Calculated properties

| Compound | Symmetry | Case | Theory | Remark | Result | observed |
|---|---|---|---|---|---|---|
| Cs2NbF6 | C2/m | - | PBEsol+U | - | static dielectric constant κ 8.7 | - |
| cubic CdO₁₂Pu₃Tl₄ | Im3̄m, No. 229 | - | r2SCAN+U | - | volume per atom 15.8 Å3/atom | - |
| Cs2NaGdAt6 | Fm-3m | - | r2SCAN+rVV10 | - | onset of opposite-spin states below the top of the valence band 0.01 eV; energy of the other spin channel's band edge above the conduction band minimum 0.70 eV | - |
| monoclinic Bi₁₂MnO₂₀ | C2, No. 5 | - | r2SCAN+U and PBEsol+U | - | electronic dielectric constant 6.57; ionic dielectric constant 36.0; RI 2.56; optical anisotropy Δn 0.064; below-bandgap Fresnel reflectance 0.192; electronic polarizability volume 82.5 Å³ per formula unit | - |
| orthorhombic CrO₃ (chromium trioxide) | Amm2, No. 38 | - | r2SCAN+rVV10 | - | volume per atom 14.4 Å3/atom | CrO3 (Ama2): volume = 14.71 Å³/atom (diffraction) |
| orthorhombic GePt₂Sc | Cmcm, No. 63 | - | r²SCAN | - | bulk elastic modulus 171 GPa | - |
| monoclinic C₂CsO₂ | C2/m, No. 12 | - | r²SCAN | - | V_zz(O) -12.9 ×10²¹ V/m²; asymmetry parameter of the electric field gradient at O 0.53; O quadrupolar coupling magnitude 8.01 MHz; highest O NQR frequency 2.29 MHz | - |
| cubic CrTe₂Tl | Fd3̄m, No. 227 | - | r2SCAN+rVV10 | - | bulk elastic modulus 46 GPa | - |
| hexagonal Fe₄NiPt | P6/mmm, No. 191 | - | PBEsol+SOC | - | calculated band-gap energy 0.00 eV | - |
| hexagonal BaGa₂Ge₂Sr | P6₃/mmc, No. 194 | - | r²SCAN | - | mean Ba Bader volume 28.8 Å^3; mean Sr Bader volume 20.4 Å^3; mean Ga Bader volume 23.8 Å^3; mean Ge Bader volume 30.7 Å^3 | - |
| tetragonal Ba₂InPd₃Sn₄ | P4̄m2, No. 115 | - | r²SCAN | - | volume per atom 25.5 Å3/atom | - |
| hexagonal AlSc₆Te₂ | P6̄2m, No. 189 | - | r²SCAN | - | hyperbolic bandwidth 0.00 eV; mean imaginary part of the interband dielectric function from 800 to 2500 nm 24 | - |
| SrReH9 | P63/mmc | - | r²SCAN | - | bulk elastic modulus 39 GPa | - |
| monoclinic CsRbSe₅ | Cm, No. 8 | - | r2SCAN+rVV10 | - | VB1–VB2 splitting 0.68 eV | - |
| ordered zinc blende As₂GaIn | - | interstitial zinc diffusion, charge state +2 | RPA+ on r2SCAN's orbitals | - | migration energy within the (0 0 1) plane 0.71 eV | - |
| SrInSnBi | Pmmm | - | r2SCAN+rVV10 | - | shear modulus μ 19.6 GPa; Young's modulus 51.0 GPa; ν 0.30; mass per unit volume 7.51 g/cm³; incompressibility K 42.8 GPa; universal anisotropic index 0.41 | - |
| Ti10TaW2MoN14 | P1 | - | r²SCAN | - | net magnetic moment μ 0.00 Bohr magnetons per atom | - |
| monoclinic AgInSSe | Cc, No. 9 | at 300 K | r2SCAN+rVV10 | - | intragranular κ_lat along the a axis (grain size 100 nm) 0.42 W/mK; κ_L ∥ b (within one 100 nm grain) 0.38 W/mK; c-axis lattice thermal conductivity of a single 100 nm grain 0.50 W/mK | - |
| orthorhombic Ra₂S₄Th | Pbam, No. 55 | - | r2SCAN+rVV10 | - | calculated E_g (direct) 2.91 eV; calculated band gap with SOC 2.83 eV | - |
| hexagonal As₂FeTi₆ | P6̄2m, No. 189 | - | r²SCAN | - | largest magnetic moment from the spin density integrated over an atomic sphere 0.78 μ_B | - |
| monoclinic BiCa₂O₆Sc | P2₁/c, No. 14 | - | r²SCAN | - | average Ca vibrational frequency ω_av 208 1/cm; average Bi vibrational frequency ω_av 165 1/cm; average Sc vibrational frequency ω_av 281 1/cm; average O vibrational frequency ω_av 389 1/cm | - |
| tetragonal OsTa₆V | I4/mmm, No. 139 | - | r²SCAN | - | Ta 5d PDOS at E_F (states/eV/Ta atom) 0.62; V 3d PDOS at E_F (states/eV/V atom) 1.11; Os 5d PDOS at E_F (states/eV/Os atom) 0.22 | - |
| CuAu(101) on Sn-ended SrSnO3(010) (orthorhombic perovskite structure) | - | - | r2SCAN+rVV10 | this method failed a lab check: a work of adhesion's change between two substrates | interfacial work of separation 1.45 J/m^2; work of adhesion (lesser of the work of separation and twice the metal surface energy) 1.45 J/m^2; θ_c 88 degrees | - |
| orthorhombic MgGeN₂(100)/orthorhombic KCuO₂(010) stack, lattice match 3 | - | - | r2SCAN+rVV10 | - | interfacial work of separation 0.459 J/m^2; d_min (film–substrate) 2.14 Å; interfacial dipole 1.93 eV | - |